Bi₂Ge₃S₆ (C2/m); DFT-r2SCAN; energy above hull: 99 meV/atom; cohesive energy: 3.34 eV/atom; density: 5.16 g/cm³; formation energy with spin-orbit coupling: -0.202 eV/atom
bridgmanite (magnesium metasilicate) (Pnma); r2SCAN+D3(BJ)-ATM; lowest optical phonon at the zone centre (negative if imaginary): 184.1 cm⁻¹; mean electronic relative permittivity: 3.177; long-wavelength refractive index (mean over directions): 1.782 [measured: refractive index = 1.722 (orthorhombic perovskite, single crystal, at 589 nm, least principal value); MgSiO3 (Pbca): electronic permittivity = 2.66 (along c, 60 K, polarised infrared reflectance)]
BaMgAuAl2 (Imm2); DFT-r2SCAN; energy of formation: -0.45 eV per atom
MgNiO3 (R-3); r2SCAN+U + spin-orbit coupling; undoped conductivity over relaxation time (a, 900 K): 0.00020 ×10¹⁸ per Ω m s; undoped conductivity over relaxation time (c, 900 K): 0.00022 ×10¹⁸ per Ω m s
AlMgAg₂Te₄ (I-4); r2SCAN+rVV10; electrons per atom (filled shells, Ag 4d): 9.9; band centre from the Fermi level (filled shells, Ag 4d): -3.72 eV; electrons per atom (filled shells, Al 3p): 1.8; electrons per atom (filled shells, Te 5s): 1.8; band centre from the Fermi level (filled shells, Te 5s): -10.82 eV; electrons per atom (filled shells, Te 5p): 4.7
Fr2MoO2S2 (C2/c); r2SCAN+rVV10; energy of formation: -1.72 eV per atom
Al₃AgMg₂ (P6₃/mmc); DFT-r2SCAN; field gradient Vzz (Mg): -0.19 ×10²¹ V/m²; field gradient's asymmetry (Mg): 0.00; quadrupole coupling size (Mg): 0.901 MHz; highest NQR line (Mg): 0.270 MHz; field gradient Vzz (Ag): -4.52 ×10²¹ V/m²; field gradient's asymmetry (Ag): 0.00
Al₅Rh₂ (P6₃/mmc); DFT-r2SCAN; plasma energy (a): 2.7 eV; plasma energy (c): 2.1 eV
VCrTe₄ (P2₁/c); r2SCAN+rVV10; density: 6.69 g/cm³; energy above competing phases: 18 meV/atom; cohesive energy: 3.56 eV/atom; states at Fermi level: 0.17 per eV per atom
SrPdZn2Ge (Imm2); DFT-r2SCAN; volume: 19.9 Å³ per atom
Ge₂OF₅ (C2/m), p-type conduction; r2SCAN + spin-orbit coupling; Seebeck coefficient at 300 K (doping 1e+18 per cm³): 731 μV/K; Seebeck coefficient at 300 K (doping 1e+19 per cm³): 532 μV/K; Seebeck coefficient at 300 K (doping 1e+20 per cm³): 335 μV/K; Seebeck coefficient at 300 K (doping 1e+21 per cm³): 139 μV/K
CdK₂Cs₂Sb₂ (R-3m); r2SCAN+rVV10; volume: 49.5 Å³ per atom
Ba2BiI (R-3m); r2SCAN+rVV10; electron mass (in the ab plane): 0.41 m_e; electron mass (along c): 0.37 m_e
In₅Zr₄Sc (P4/mmm); OFR2; density of states within about 0.4 eV of the Fermi level: 0.686 states/eV per atom
Ir2HfGa (I4/mmm); DFT-r2SCAN; absorption of a small sphere in water (400 to 700 nm): 12 μm²/μm³; absorption of a small sphere in water (700 to 1350 nm): 1.9 μm²/μm³
TiP-type zirconium monoarsenide; DFT-r2SCAN; net moment: 0.00 μB per atom
ordered Mg₀.₇₅Cd₀.₂₅Te (P-43m), point defect Ni_Mg; DFT-HSE06; zero phonon line (hole capture at charge -1): 1.70 eV; relaxation energy (hole capture at charge -1): 0.21 eV; mean phonon energy (hole capture at charge -1): 23 meV; lower bound on the Huang Rhys factor (hole capture at charge -1): 9.0; classical barrier to nonradiative capture (hole capture at charge -1): 2.65 eV; emission peak if radiative (hole capture at charge -1): 1.49 eV
rhombohedral BiAlO3 (R3c), +2.4% uniaxial strain along [11-20]; DFT-r2SCAN; mean electron mass: 0.36 electron masses
Mg3TiRh4 (P4/mmm), Au substituting for Rh, 1 in 16; PET-OMat-S (machine-learned potential); substitution energy: -0.08 eV
Re₂LuBa₄O₁₂ (R-3m); DFT-r2SCAN; mean spins with what they induce (Re): 0.49 μB
Cu2HgSiSe4 (Pmn21); DFT-HSE06; calculated band gap: 1.05 eV
IrErSi (Pnma); DFT-r2SCAN; interband ε2 (0.5 eV): 29; interband ε2 (0.75 eV): 21; interband ε2 (1 eV): 22; interband ε2 (1.25 eV): 22; interband ε2 (1.5 eV): 20; interband ε2 (2 eV): 12
Pt2CuAl (P4/mmm); DFT-r2SCAN; surface energy of the lowest termination of the easiest face: 1.63 J/m²; work function of the lowest termination of the easiest face: 5.07 eV
Ti₀.₆Tb₀.₄O₁.₈ on top of gallium nitride; r2SCAN with hybrid band edges (remark: a learned potential made the glass; this method failed a lab check: barrier for electrons; 4f levels left out); electron barrier: 1.05 eV